Simulation summary

compound; symmetry; case; method; remark; result; experimental value
Nb14MoIn; P4/mmm; -; DFT (r2SCAN); -; ρλ product along the least favorable axis 8.85 ×10⁻¹⁶ Ω m²; -
SrZn5; P6/mmm; -; DFT (r2SCAN); -; ρλ product along the least favorable axis 14.5 ×10⁻¹⁶ Ω m²; -
TaNb2MoC4; Cm; -; DFT-PBEsol; -; lowest Γ-point phonon frequency excluding acoustic modes (imaginary reported as negative) 83.23 cm-1; -
glassy Al-Hf-O-N (cation ratio Al:Hf = 57:43, N/(N+O) = 0.05); -; -; r2SCAN+rVV10; a learned potential made the glass; "harmonic vibrational heat capacity per unit mass at 100 K 0.136 kJ/(kg K); harmonic vibrational heat capacity per unit mass at 150 K 0.218 kJ/(kg K); harmonic vibrational heat capacity per unit mass at 200 K 0.290 kJ/(kg K); harmonic vibrational heat capacity per unit mass at 250 K 0.346 kJ/(kg K); harmonic vibrational heat capacity per unit mass at 300 K 0.390 kJ/(kg K); harmonic vibrational heat capacity per unit mass at 400 K 0.448 kJ/(kg K)"; -
TiTa2Nb5; I4/mmm; -; DFT (r2SCAN); -; "unscreened intraband plasma energy 6.69 eV; minimum unscreened plasma energy over polarizations 6.15 eV; lowest plasmon frequency 13.64 eV; LSPR quality factor −ε′/ε″ (λ = 633 nm) 0.29; solar absorptance at zero transmittance 31 %; light transmittance τv of a 10 nm layer 30 %"; -
Al3BN2P2; P-4m2; +2.4% biaxial strain in the (001) plane, other dimensions held; optB88-vdW; -; lowest Γ-point phonon frequency excluding acoustic modes (imaginary reported as negative) 178.8 cm-1; -
BaMg2P2; P-3m1; neutral missing Ba atom (VBa), Ba-rich growth conditions; r2SCAN+rVV10; -; "ΔEf without atomic relaxation 6.06 eV; variation of the total magnetic moment 0.0 Bohr magnetons"; -
Rh8Ag; I4/mmm; -; DFT (r2SCAN); -; volume per atom 14.4 Å^3/atom; -
Ca2RuO4; Pbca; -; DFT (r2SCAN); -; "effective electron mass in the c direction 2.8 m_e; electron m* (∥ b) 7.9 m_e; effective mass of electrons along the crystallographic a axis 25 m_e"; -
BiPtTe; P3m1; -; r2SCAN+rVV10; -; ρλ product along the least favorable axis 20.2 ×10⁻¹⁶ Ω m²; -
AlTaN2; P6_3/mmc; -; DFT (r2SCAN); -; bulk elastic modulus 321 GPa; -
orthorhombic ZnSb; -; temperature: 300 K; DFT (r2SCAN); -; "force from third-order IFCs as % of that from second-order IFCs at classical thermal displacements 22; four-phonon share of heat-carrying phonon scattering in per cent 9; 100 × κC/(κP + κC) 6"; -
Ti2MnCu; P4/mmm; -; DFT (r2SCAN); -; "average Bader volume of Ti 11.2 Å³; average Bader volume of Mn 17.7 Å³; average Bader volume of Cu 17.4 Å³"; -
F-43m AlP(110) on F-43m BN(110); -; -; r2SCAN+rVV10; -; "ideal work of separation (W_sep) 0.53 J/m2; minimum interfacial distance 2.00 angstrom; interface dipole -0.17 eV"; -
I-42d ZnGeP2(110) on Pm-3m Sr3BiN(110); -; -; r2SCAN+rVV10; -; "ideal work of separation (W_sep) 0.90 J/m2; minimum interfacial distance 3.01 angstrom"; -
ordered Ba0.5Sr0.5Rh2Sn; P-6m2; -; DFT (r2SCAN); -; "average Ba Bader charge 1.27 e; average Sr Bader charge 1.41 e; average Rh Bader charge -0.76 e; average Sn Bader charge 0.18 e"; -
Cs2TaAt6; I4/mmm; -; hybrid DFT (HSE06); -; theoretical min. direct gap 0.95 eV; -
LaAu2ZnSi; I-4m2; -; DFT (r2SCAN); -; "ρ_calc 10.23 g cm⁻³; average distance from each atom to its closest neighbor 2.705 angstrom; cell length a 4.395 angstrom; c 10.53 angstrom; average nearest-neighbor distance at the 4-coordinate Si site 2.531 angstrom"; -
MgZnCuInS4; I-4; +4.5% [001]/[110] shear strain; DFT (r2SCAN); -; "lowest Γ-point phonon frequency excluding acoustic modes (imaginary reported as negative) 84.72 cm-1; average high-frequency dielectric constant 5.980; long-wavelength refractive index n∞ averaged over polarisation directions 2.445"; -
Ti2TaZn6; P6/mmm; -; DFT (r2SCAN); -; absolute local spin moment on Ti including SOC 0.44 Bohr magnetons; -
Bi2TeO5; P2_1/c; -; DFT (r2SCAN); -; volume per atom 16.8 Å^3/atom; Bi2TeO5 (Aem2): volume 16.48 Å³/atom (diffraction)
Mg6NiO8; Fm-3m; -; r2SCAN+U; -; "high-frequency edge of the phonon DOS 689 cm-1; zone-center wavenumber νLO of the highest longitudinal mode 689 cm-1; mean phonon frequency 418 cm-1; ΘD from the first moment of the phonon DOS 801 K; largest phonon DOS gap 0 cm-1; zero-point vibrational energy (ZPVE) 77.7 meV per atom"; -
Hg2NbF6; P-31m; -; r2SCAN+rVV10; -; "unscreened plasma frequency 3.09 eV; root mean square (RMS) electron velocity on the Fermi surface 9.54 ×10⁵ m/s; resistivity–mean free path product (ρλ) 48.9 ×10⁻¹⁶ Ω m²; minimum plasma frequency 0.10 eV; largest intraband plasma frequency 3.79 eV; ρλ along the most favorable axis 32.6 ×10⁻¹⁶ Ω m²"; -
Ga5Al3Sb5As3; Pm; -; mTASK; -; theoretical minimum vertical band gap 0.676 eV; -
LuCd4O(BO3)3; Cm; -; SCAN; -; "cell length a 7.906 angstrom; b 15.690 angstrom; c 3.439 angstrom; ∠(a, c) 99.66 °"; -
YTiPt6; P4/mmm; -; HSE03; -; lowest Γ-point phonon frequency excluding acoustic modes (imaginary reported as negative) 83.71 cm-1; -
MgCuP; P4/nmm; Mg 2p XPS peak, reference: magnesium, in space group 194; DFT (r2SCAN); -; "binding energy with respect to the top of the valence band 50.97 eV; core-level shift 1.47 eV; ΔBE (initial-state contribution) 0.73 eV; BE shift due to core-hole screening 0.75 eV"; -
Li2AsHS4; Pmn2_1; -; DFT (r2SCAN); -; "formation energy relative to the convex hull 52 meV per atom; E_coh 3.16 eV per atom; ρ_calc 2.15 g cm⁻³"; -
glassy AlGeZrOx (Al:Ge:Zr = 51:28:21); -; -; r2SCAN+rVV10; a learned potential made the glass; "volumetric mass density 4.118 g cm⁻³; Young's modulus (Y) 126.979 GPa; cation coordination number (mean) 4.995; mean bond length 1.896 angstrom; energy of formation -2.852 eV per atom"; -
GeSe; Pca2_1; -; r2SCAN+D4; -; energy barrier for interlayer sliding 1.10 meV/Å²; -
SrSn3Ti4O12; Amm2; P = 8 GPa; DFT (r2SCAN); -; volume per atom 11.9 Å^3/atom; -
CdS0.0625Se0.9375/Hg0.4375Mg0.5625Se on GaSb(001); -; -; HSE06+SOC; -; "CBM of the second layer relative to the first layer 0.047 eV; VBM of the first layer relative to the second layer 0.062 eV; theoretical band gap of the first layer 1.412 eV; theoretical band gap of the second layer 1.521 eV"; -